DFT results

We ran r2SCAN meta-GGA on Sc3PN(130) in Cmcm, No. 63 (outermost layer P, subsurface Sc) and found that its surface energy γ is 1.1 J/m^2.

We ran r2SCAN+rVV10 shifted to the HSE06 gap on PmInSnBr6 in P-31c, No. 163 and found that its static index of refraction (electronic only) is 2.10, its clamped-ion dielectric permittivity ε(∞) is 4.42, its index of refraction at 589 nm is 2.23, its double refraction at long wavelengths is 0.052, its double refraction for 589 nm light is 0.063 and its Vd is 12.

We ran r2SCAN+U on (NH4)2NaVF6 in C2/m, No. 12 and found that its NV (300 K) is 1.3e+21 cm⁻³ and its energy separation to the next valence band of the same spin is 0.02 eV.

We ran PET-OMat-S (machine-learned potential) on CsNaMg2P2 in P4mm, No. 99 and found that its bulk modulus B0 is 21 GPa.

When Cs2CdI3Cl in Immm, No. 71 is calculated with HSE06 hybrid DFT, the calculated minimum direct energy gap is 3.10 eV, the calculated Eg (with SOC) is 2.65 eV and the calculated direct band gap with SOC is 2.79 eV.

When ZrIrSn in P-62c, No. 190 is calculated with rVV10, the unit-cell edge length a is 7.462 angstrom and the length of lattice vector c is 7.440 angstrom. Measurements on it find a = 7.321, c = 7.322 Å (single crystal, single-crystal X-ray diffraction).

When MoCrCoIr in Pmmm, No. 47 is calculated with r2SCAN meta-GGA, the Mo-4d N(EF) per eV per Mo atom is 0.61, the Cr-3d N(EF) per eV per Cr atom is 0.85, the Co-3d N(EF) per eV per Co atom is 0.83 and the Ir-5d N(EF) per eV per Ir atom is 0.56.

When WIr3 on 6H-SiC(000-1) is calculated with r2SCAN meta-GGA, the interfacial energy is 1.26 J/m^2.

We ran r2SCAN+rVV10 on Cs2Cu2ZrS4 in C222, No. 21 and found that its E_form is -1.3 eV atom⁻¹.

We ran r2SCAN meta-GGA on Ti2NbV2B6 in Cmmm, No. 65 and found that its average Bader volume per Ti atom is 8.9 Å³, its average Bader volume per Nb atom is 11.0 Å³, its average Bader volume per V atom is 10.0 Å³ and its average Bader volume per B atom is 9.4 Å³.

When interstitial Na in NaBaP3O9 in P212121 is calculated with HSE06 hybrid DFT (remark: further charges may be stable), the ε(+/0) − Ev is 6.15 eV and the Ec − ε(+/0) is 1.31 eV.

When NiAl2O3(O2) in P2_1/c, No. 14 is calculated with r2SCAN+U, the mean atomic volume is 9 Å³ per atom.

When ZrTiNb2O6N2 in P-1, No. 2 is calculated with DD-RSH-CAM with spin-orbit coupling, the calculated energy band gap is 3.6 eV.

We ran GGA-PBEsol on D019 Fe3Sn in P63/mmc (+1% uniaxial strain along [1-100]) and found that its mean atomic volume is 13 Å³ per atom. Measurements on unstrained Fe3Sn (P63/mmc) find a volume of 13.98 Å³/atom (diffraction).

When Ba3CrO5 in I4/mcm, No. 140 (transition: Néel) is calculated with HSE06 fit to orders, Monte Carlo, the Néel temperature TN from a fit to HSE06 energies of magnetic orderings is 4 K.

When ZrTi2NbGe2 in P4mm is calculated with PET-OMat-S (machine-learned potential), the E_form is -0.6 eV atom⁻¹.

When p-type carriers in GeBr2F10 in P2_1/c, No. 14 is calculated with r2SCAN+SOC (remark: The holes are so heavy that they may hop rather than move in bands, which the calculation assumes), the absolute Seebeck coefficient S(T = 300 K) at doping level N = 1e+18 cm⁻³ is 784 μV K⁻¹, the absolute Seebeck coefficient S(T = 300 K) at doping level N = 1e+19 cm⁻³ is 585 μV K⁻¹, the absolute Seebeck coefficient S(T = 300 K) at doping level N = 1e+20 cm⁻³ is 388 μV K⁻¹ and the absolute Seebeck coefficient S(T = 300 K) at doping level N = 1e+21 cm⁻³ is 195 μV K⁻¹.

When Mg2Pd4CuSb in R-3m, No. 166 is calculated with r2SCAN meta-GGA, the palladium 4d occupation number per atom is 9.6, the palladium 4d band centre (filled states only, Fermi level at zero) is -3.18 eV, the copper 3d occupation number per atom is 9.8, the copper 3d band centre (filled states only, Fermi level at zero) is -2.18 eV, the antimony 5s occupation number per atom is 1.6 and the antimony 5s band centre (filled states only, Fermi level at zero) is -10.28 eV.

When AsTe2 in P-3m1, No. 164 is calculated with r2SCAN+rVV10, the arsenic 4s occupation number per atom is 1.9, the arsenic 4s band centre (filled states only, Fermi level at zero) is -10.75 eV, the arsenic 4p occupation number per atom is 3.2, the arsenic 4p band centre (filled states only, Fermi level at zero) is -3.78 eV, the tellurium 5s occupation number per atom is 1.9 and the tellurium 5s band centre (filled states only, Fermi level at zero) is -11.41 eV.

When Ga3NP2 in C222 is calculated with optB86b-vdW, the calculated minimum direct energy gap is 0.180 eV.

We ran HSE06 hybrid DFT on a substitutional fluorine impurity at the oxygen site neighboring a nitrogen-site vacancy (F_O–V_N) in sinoite (Si2N2O) (remark: F_O–v_N can rearrange into a lower defect; v_N(0) can rearrange into a lower defect; v_N can rearrange into a lower defect) and found that its complex binding energy (isolated defects minus complex) for F_O (q = -1) + V_N (q = 0) -> (F_O-V_N) (q = -1) is 1.35 eV.

When Nb3Ag5 in P4/nmm, No. 129 is calculated with r2SCAN meta-GGA, the E_form is 0.0 eV atom⁻¹.

We ran r2SCAN meta-GGA on Ca3MgNi8 in R3m and found that its mean atomic volume is 14 Å³ per atom.

When Sr2Pd4PtSn3 in P-4m2, No. 115 is calculated with r2SCAN meta-GGA, the electric field gradient Vzz at Sr is 1.39 ×10²¹ V/m², the EFG asymmetry parameter η at the Sr site is 0.40, the Sr quadrupolar coupling constant CQ (absolute value) is 10.2 MHz and the position of the highest-frequency peak in the strontium NQR spectrum is 1.68 MHz.

We ran r2SCAN meta-GGA on NiPt3 in Pmmm, No. 47 (remark: metallic, and in good metals electrons carry most of the heat) and found that its B/G is 3.41, its speed of sound (longitudinal) is 4.32 km/s, its shear wave velocity is 1.98 km/s, its average acoustic velocity is 2.23 km/s, its TD is 274 K and its minimum lattice thermal conductivity is 0.78 W/mK.

We ran r2SCAN+rVV10 on NaTlZrBr6 in P-31c, No. 163 and found that its calculated direct band gap with SOC is 2.51 eV.

We ran r2SCAN shifted to the HSE06 gap on Ba2ScO3Br in P4/nmm and found that its static index of refraction (electronic only) is 1.93, its clamped-ion dielectric permittivity ε(∞) is 3.74, its index of refraction at 589 nm is 1.97, its double refraction at long wavelengths is 0.031, its double refraction for 589 nm light is 0.034 and its Vd is 38.

We ran r2SCAN+U on spiroffite (Mn2Te3O8) (at 300 K) and found that its lattice thermal conductivity κL is 1.9 W/mK, its κL (isotopically pure) is 1.9 W/mK, its κph with boundary scattering for 100 nm grains is 1.5 W/mK, its lattice contribution to the thermal diffusivity is 0.92 mm²/s, its volumetric heat capacity at constant volume is 2.07 MJ/(m³ K) and its anharmonic linewidth/frequency (heat-capacity-weighted, %) is 3.5.

When ordered SnSe1.5S0.5 in P-1, No. 2 is calculated with r2SCAN+SOC (remark: The undoped crystal's own electrons and holes change the coefficient by 10 μV/K or more up to 10¹⁸ per cm³ at 600 K and up to 10¹⁹ at 900 K, and the second set's often at heavier doping and lower temperature too. Those values, of which some even have their sign reversed, hang on the gap, and on giving electrons and holes the same relaxation time. r2SCAN usually makes a gap too narrow. HSE06 gives these bands a gap of 1.06 eV), the S (undoped, 600 K) is -382 μV K⁻¹ and the S (undoped, 900 K) is -292 μV K⁻¹.

When Y3Os8B6 in Fmmm, No. 69 is calculated with r2SCAN meta-GGA, the absorption cross section per particle volume (C_abs/V) for a small sphere immersed in water, 400 to 700 nm is 17 μm²/μm³ and the absorption cross section per particle volume (C_abs/V) for a small sphere immersed in water, 700 to 1350 nm is 4.8 μm²/μm³.

We ran vdW-DF3-opt2 on B2 HfCo and found that its magnetic moment per atom is 0.0 μB per atom.

When the oxygen self-interstitial (O_i) in γ-Bi2WO6 (in the growth that favours it most) is calculated with r2SCAN with HSE06 band edges, the defect formation energy with EF halfway between the VBM and CBM is 2.74 eV.